First-principles data

| Formula | Space group | System | Theory | Remark | Volume [Å³ per atom] | measured |
|---|---|---|---|---|---|---|
| B3As2Sb | Imm2, orthorhombic | - | DFT (r2SCAN) | - | 15.1 | - |
| MoSiGe | P3212, trigonal | - | r2SCAN+rVV10 | - | 14.1 | - |
| Zr5Mn4Ni | P4/mmm | - | DFT (r2SCAN) | - | 18.3 | - |
| TaNbVN3 | P3m1, trigonal | +0.5% biaxial strain in the (0001) plane | DFT (PBEsol) | - | 10.0 | - |
| InCr(BO3)2 | R-3, rhombohedral | - | r2SCAN+U | - | 9.6 | - |
| C17H17N3OS | P-1 | - | r2SCAN+rVV10 | - | 9.3 | - |
| ordered Mg0.5Zn0.5O | P3m1, trigonal | - | DFT (r2SCAN) | - | 11.8 | - |
| NbCrCo | Amm2, orthorhombic | - | DFT (r2SCAN) | - | 13.3 | - |
| MgZr3Ti2 | P4/mmm, tetragonal | - | DFT (r2SCAN) | - | 21.3 | - |
| BiF4 | I41/amd, tetragonal | - | DFT (r2SCAN) | - | 14.2 | - |
| NaYSe2 | R-3m, rhombohedral | - | r2SCAN+rVV10 | - | 25.2 | - |
| Co17Al15 | P4/mmm, tetragonal | - | DFT (r2SCAN) | - | 11.4 | - |
| Li2EuGeSe3S | Cm, monoclinic | - | DFT (r2SCAN) | - | 22.9 | - |
| ZrCo2P2 | P-3m1, trigonal | - | DFT (PBEsol) | - | 13.7 | - |
| ordered ZnGa0.5Al0.5 | C2/m, monoclinic | at 12 GPa | HISS | - | 14.1 | - |
| LiScSTe | P3m1, trigonal | - | HISS | - | 23.8 | - |
| ZnSiSbAs | I212121, orthorhombic | - | hybrid DFT (HSE06) | - | 24.5 | - |
| ordered Y2Hf0.5Zr1.5O7 | R-3m, rhombohedral | +3% biaxial strain in the (0001) plane | DFT (r2SCAN) | - | 13.6 | - |
| Sr2Ca3Ag2 | C2/m, monoclinic | - | DFT (r2SCAN) | - | 36.4 | - |
| BaPdAl | Pbcm, orthorhombic | - | DFT (r2SCAN) | - | 25.1 | - |
| Ca4RhZn3 | Pmm2, orthorhombic | - | DFT (r2SCAN) | - | 25.1 | - |
| HoPSeS3 | P-1, triclinic | - | r2SCAN+rVV10 | - | 24.3 | - |
| K2SO4 | Pnma | - | DFT (r2SCAN) | - | 15.3 | volume = 15.50 Å³/atom (diffraction) |
| Sb1.75In0.25S3 | Pnma | random alloy | r2SCAN+rVV10 | The cell didn't keep the structure that is given, since its atoms moved up to 1.0 Å from their sites, so its values are those of a distorted form | 24.8 | - |
| Hf2SiB6 | P6/mmm, hexagonal | - | LDA+SOC | - | 9.4 | - |
| La6CN3F2 | C2/m | - | DFT (r2SCAN) | - | 18.8 | - |
| Ni2AuSn2Sb2 | R-3m, rhombohedral | - | DFT (r2SCAN) | - | 20.2 | - |
| Ca4Mn3O10 | Pbca | - | r2SCAN+U | - | 10.8 | - |
| GdURu2 | P4/mmm, tetragonal | - | DFT (r2SCAN) | - | 19.8 | - |
| Ag2Co5Cu | Cmmm, orthorhombic | - | DFT (PBEsol) | - | 12.1 | - |
| AlMo3N5 | Cmcm | - | DFT (r2SCAN) | - | 10.1 | - |
| Ag2HgGeTeSe3 | Cm, monoclinic | - | r2SCAN+rVV10 | - | 27.1 | - |